First-principles data

formula, symmetry, system, theory, calculated Eg [eV], experiment
ThOsCl, P-3m1, -, r2SCAN+rVV10, 0.0, -
Th3Ni3Sn4, I-43d, -, r²SCAN, 0.0, -
BN, F-43m, -1% biaxial strain in the (001) plane, HSE06@PBE, 5.7, "unstrained BN (cubic, F-43m): band gap = 6.17 eV (single crystal, indirect, estimated from luminescence, cathodoluminescence)"
Sr2CaBr6, P21/c, -, HSE06, 5.7, -
ordered In0.5Al0.5N, P3m1, "ε_biax = -3.6% in the (10-10) plane, all other strains zero", GW (G₀W₀@PBEsol), 2.2, "In0.5Al0.5N (alloy, wurtzite, P63mc): optical gap = 2.56 eV (film, sputtered on sapphire, degenerate n-type 10^20-10^21 cm-3, Burstein-Moss shifted)"
antifluorite dipotassium monoxide, Fm-3m, -, HSE06@PBE, 3.4, -
ordered As2S1.5Se1.5, -, isolated sheet, LDA, 0.6, -
Na3SbO3, I-43m, -, r²SCAN, 3.4, -
CsAuHg, P4/nmm, -, HSE06, 0.2, -
Si3N4, P2/m, -, HSE06, 5.0, Si3N4 (amorphous): band gap = 5.0 eV (approximate value)
HfMgLi2S4, I-4, -, HSE06, 4.5, -
zinc-blende AlP, F-43m, -, r²SCAN, 1.9, "band gap = 2.5 eV (sphalerite, 298 K)"
TlKCl2, Fm-3m, -, HSE06, 4.7, -
SnZr2HfS8, Cm, "isolated sheet, 1 layer thick", r2SCAN+rVV10, 1.3, -
Bi2Mg2Ba, P-3m1, -, HSE06@PBE, 1.2, -
TaInN2, P3m1, -, GGA-PBE, 0.3, -
SrCuTeF, P4/nmm, -, r2SCANh, 2.5, -
MnNaSb, P4/nmm, -, r2SCAN+rVV10, 0.8, -
ordered Sc0.5Al0.5N, C2/m, "ε_[001] = -3%, uniaxial", GW (G₀W₀@PBE), 1.7, -
rubidium metatitanate, Cmcm, -, HSE06, 5.2, -
NaSi2O4(OH), P1, -, HSE06, 6.6, -
WCoP(010), Pnma, thickness t = 3.7 Å, GGA-PBEsol, 0.0, -
rock-salt SrTe, Fm-3m, +1.2% biaxial strain in the (111) plane, GLLB-SC, 3.3, unstrained SrTe (Fm-3m): smallest direct gap = 3.6 eV (optical spectroscopy)
3C-carborundum, -, "ε_[001] = -1%, uniaxial", HSE06@PBE, 2.1, "unstrained SiC (3C, F-43m): band gap = 2.39 eV (298 K)"
In2Ba3O5Cl2, I2_13, -, an optimally tuned hybrid with spin-orbit coupling, 5.2, -
MgNaAs, P4/nmm, under biaxial strain of +1% in the (001) plane, GW (G₀W₀@PBE), 1.8, -
TaWAl6, P4/mmm, -, r²SCAN, 0.0, -
thorium oxide sulfide, P4/nmm, -, HSE06, 2.0, "optical gap = 2.22 eV (at an unstated temperature, by optical absorption, on a single crystal)"
VNiO3, R-3, -, r2SCAN+rVV10, 0.4, -
HfZn3, Fm-3m, -, GGA-PBEsol, 0.0, -
Al8Ag4Cu, I4mm, -, r2SCAN+rVV10, 0.0, -
NaCl-type barium monotelluride, -, under biaxial strain of +1% in the (110) plane, GW (G₀W₀@PBE), 2.5, -